Computed values

When monoclinic FeO6Sr2W is calculated with r2SCAN, the mass density is 6.86 g cm⁻³, the cohesion energy is 6.00 eV atom⁻¹ and the DOS at EF is 0.19 per eV per atom.

We ran r2SCAN on CrLiSe2 in P-3m1 and found that its largest atomic magnetic moment is 2.94 μB, its saturation magnetisation μ_0M_s is 0.47 T and its energy of the lowest non-ferromagnetic order relative to the ferromagnetic state is 0.0 meV per magnetic atom.

We ran DD-r²SCANH with spin-orbit coupling on Cl6TeTl2 in Fm-3m and found that its theoretical bandgap energy is 3.72 eV.

We ran r2SCAN on AsBi3O6 in R-3m and found that its magnetic moment is 0.00 Bohr magnetons per atom.

We ran PBEsol on ordered Ta0.5Nb0.5W in P2/m (remark: doubtful: it includes the strain energy of another functional's geometry) and found that its heat of formation is -0.05 eV atom⁻¹.

We ran MACE-MPA-0+D3(BJ) (machine-learned potential) on a nanosheet of F4Sn in I4/mmm (N = 3 layers) and found that its cleavage energy is 0.19 J m-2.

We ran r²SCAN+U on Ca2Fe7O11 in C2/m and found that its magnetic moment is 0.00 Bohr magnetons per atom.

When spinel CdTe4Y2 is calculated with r²SCAN+rVV10, the mass density is 5.41 g cm⁻³, the energy above the convex hull of competing phases is 20 meV per atom and the cohesion energy is 4.19 eV atom⁻¹.

We ran PET-OMAD-S (machine-learned potential) on C15 Bi2Rb and found that its mean atomic volume is 35.9 Å³ per atom.

We ran r2SCAN on O3Rb2Ti in Cmcm and found that its electron DOS mass is 2.35 m0, its m*e along the lightest axis is 0.62 m0, its electron effective mass in the heaviest direction is 8.97 m0, its splitting between the lowest and next conduction bands at the conduction band minimum is 1.07 eV, its m*_DOS,h is 18.20 m0 and its smallest principal effective mass of holes is 17.00 m0.

We ran r²SCAN+rVV10 on V2OTe2 in I4/mmm and found that its largest atomic magnetic moment is 1.27 μB, its saturation magnetisation μ_0M_s is 0.00 T, its magnitude of the spin polarisation of the Fermi-level density of states is 0.0 % and its energy of the lowest non-ferromagnetic order relative to the ferromagnetic state is -58 meV per magnetic atom.

When CaI2 in Pnnm is calculated with PBEsol, the mass density is 4.078 g cm⁻³, the mean distance to the closest neighbouring atom is 3.092 Å, the cell length a is 7.015 Å, the b is 7.490 Å, the length of lattice vector c is 4.555 Å and the I-site bond length averaged over the 3 nearest neighbours is 3.104 Å. Experiment gives CaI2 (P-3m1) a density of 3956 kg/m³ (298 K).

When Ca2H3NO6 in P-62m is calculated with r2SCAN, the static k value is 9.5.

We ran PBE on ordered Na0.5Li0.5H in R-3m and found that its magnetic moment is 0.00 Bohr magnetons per atom.

We ran GFN1-xTB (tight binding) on diamond-cubic Ge in Fd-3m and found that its mean atomic volume is 24.4 Å³ per atom. When it is measured, the volume is 22.63 Å³/atom (298 K, diffraction).

We ran r2SCAN on Ru2Si2Th in I4/mmm and found that its mass density is 9.44 g cm⁻³, its cohesion energy is 6.57 eV atom⁻¹ and its DOS at EF is 0.45 per eV per atom.

We ran HSE06 on SrGeTeO6 in P312 and found that its theoretical direct band gap is 5.32 eV.

We ran PBEsol on Cu2Pd3Zn in P-3m1 and found that its theoretical bandgap energy is 0.00 eV.

We ran r²SCAN+U on Cr3Fe9O16 in C2/m and found that its mass density is 5.02 g cm⁻³ and its energy above the convex hull of competing phases is 17 meV per atom.

We ran the Bethe-Salpeter equation (on r²SCAN's bands) on CsH in Cmcm and found that its total oscillator strength per unit volume of the lowest-energy bright exciton is 1.49 per nm³, its exciton singlet–triplet splitting is 218.1 meV, its lowest bright exciton oscillator strength for optimally polarised light is 4.5 per nm³, its Eb^BSE (lowest singlet exciton) is 0.526 eV and its energy spacing from the lowest singlet (S1) to the first bright excitonic state is 24 meV.

We ran r²SCAN on Cd-doped InSe (10^15 cm⁻³) grown at 650 °C with an anion share of 0.6 and found that its base-10 logarithm of the hole concentration per cm³ is 7.995, its decimal logarithm of the compensation charge density in cm⁻³ is 16.1, its solid solubility as log10(atoms/cm³) is 18.27 and its solute supersaturation Δμ is -0.660 eV.

We ran PBEsol on spinel CdIn2S4 and found that its heat of formation is -0.64 eV atom⁻¹.

When F2Pb in Fm-3m is calculated with HSE06, the mean atomic volume is 17.6 Å³ per atom. Experiment gives it a volume of 18.02 Å³/atom (diffraction).

We ran PBEsol on antifluorite Na2Se in Fm-3m (under biaxial strain of +3% in the (001) plane, other dimensions fixed) and found that its mean distance to the closest neighbouring atom is 2.995 Å, its minimum first-shell distance around Na is 2.995 Å and its distance from sodium to the furthest atom in its first coordination sphere is 2.995 Å.